compound; symmetry; system; functional; remark; result; lab value
C16H13Cl; P-1; -; r2SCAN+rVV10; -; "electron effective mass along an axis tilted 18 degrees from [110] 2.1 m₀; effective mass of electrons at an angle of 24° to the normal of the ab plane 4.9 m₀; electron effective mass along an axis tilted 30 degrees from [101] 11 m₀"; -
orthorhombic Na2Bi2O2SSe; Cmm2, orthorhombic; Cmm2 ordering; r2SCAN meta-GGA; -; formation enthalpy -1.06 eV/atom; -
Rb2Cu2HfTe4; C222; -; r2SCAN + spin-orbit coupling; -; "SOC-induced valence-band spin splitting 4 meV; valence-band spin-splitting coefficient α 0.15 eV Å; spin splitting of the conduction band 0.00 meV; conduction-band spin-splitting coefficient α 0.17 eV Å"; -
cubic SrPd3B; Pm-3m, cubic; -; r2SCAN meta-GGA; -; "nearest-neighbour Pd–B distance 2.18 Å; nearest-neighbour Sr–Pd distance 3.08 Å"; -
Ca4Au3; R-3m; -; r2SCAN meta-GGA; -; "R(450 nm) 36 %; R(550 nm) 70 %; R(633 nm) 78 %; R(650 nm) 77 %"; -
hexagonal HfRuSn; P-62m, hexagonal; -; r2SCAN meta-GGA; -; "occupation n_5d per Hf atom 3.0; band center ε_5d − EF of occupied Hf states -2.50 eV; occupation n_4d per Ru atom 7.5; band center ε_4d − EF of occupied Ru states -2.33 eV; occupation n_5s per Sn atom 1.2; band center ε_5s − EF of occupied Sn states -8.44 eV"; -
tetragonal HfZr2Pd4Sb4; I-42m, tetragonal; -; r2SCAN meta-GGA; -; "occupation n_5d per Hf atom 2.9; DOS-weighted average of E − E_VBM over occupied Hf 5d states -2.52 eV; occupation n_4d per Zr atom 3.0; DOS-weighted average of E − E_VBM over occupied Zr 4d states -2.44 eV; occupation n_4d per Pd atom 9.2; DOS-weighted average of E − E_VBM over occupied Pd 4d states -3.83 eV"; -
orthorhombic MgPt2Ge; Cmcm, orthorhombic; -; r2SCAN meta-GGA; -; "elastic constant C11 144 GPa; elastic constant C12 121 GPa; elastic constant C13 121 GPa; elastic constant C22 217 GPa; elastic constant C23 126 GPa; elastic constant C33 293 GPa"; -
tetragonal Gd2Au2Sn; P4/mbm, tetragonal; -; r2SCAN meta-GGA; -; DOS at EF with SOC 0.39 per eV per atom; -
monoclinic La3Ni4Ga7; C2/m, monoclinic; -; r2SCAN meta-GGA; -; "volume-normalised absorption cross-section of a small spherical particle in water over 400–700 nm 16 μm²/μm³; volume-normalised absorption cross-section of a small spherical particle in water over 700–1350 nm 4.6 μm²/μm³"; -
tetragonal CrNi9Si2; P4/mmm, tetragonal; -; r2SCAN meta-GGA; -; "CIE L* 84; a* value 2; CIELAB b* 2; C* 3"; -
monoclinic Te3Se; C2/m, monoclinic; -; r2SCAN+rVV10; -; mean atomic volume 29.6 Å³ per atom; -
fluorite-type PtSn2; -; -; DFT-LDA; -; mean atomic volume 21.8 Å³ per atom; volume = 22.25 Å³/atom (diffraction)
orthorhombic Sc3Se2S; Immm, orthorhombic; +2% uniaxial deformation along [001], cell otherwise fixed; rSCAN; -; DOS near EF (about ±0.2 eV) 0.520 states/eV per atom; -
trigonal CsCrGe2Br8; P-3, trigonal; -; r2SCAN+U+rVV10; -; formation enthalpy -0.95 eV/atom; -
IGTO glass (Sn:In:Ga = 52:26:22); -; -; r2SCAN+rVV10; a learned potential made the glass; mass density 6.42 g/cm3; -